Formula	Symmetry	Functional	Remark	Result	observed
cubic ZnS	-	the RPA on formation and cohesion (on r²SCAN's orbitals)	-	RPA formation energy -1.03 eV per atom; E_coh (RPA) 2.95 eV per atom	formation enthalpy -49.2 kcal/mol (zinc blende, 298 K), cohesive energy 3.11 eV per atom (zincblende)
ZrNi2ZnAl4	I4/mmm	the RPA on formation and cohesion (on r²SCAN's orbitals)	from hcp Zr	RPA formation energy -0.55 eV per atom	-
α-Ta2C	-	the RPA on formation and cohesion (on r²SCAN's orbitals)	-	RPA formation energy -0.70 eV per atom; E_coh (RPA) 8.45 eV per atom	formation enthalpy -203 kJ/mol (298 K); Ta2C (hexagonal): cohesive energy 8.58 eV per atom (atomization energy from thermochemical data at 298 K)
epsilon-Ag3Sn	-	the RPA on formation and cohesion (on r²SCAN's orbitals)	from white Sn	RPA formation energy -0.04 eV per atom	formation enthalpy -18.8 kJ/mol (extrapolated from measurements at 327 to 427 K, at 298 K, by electromotive force measurements)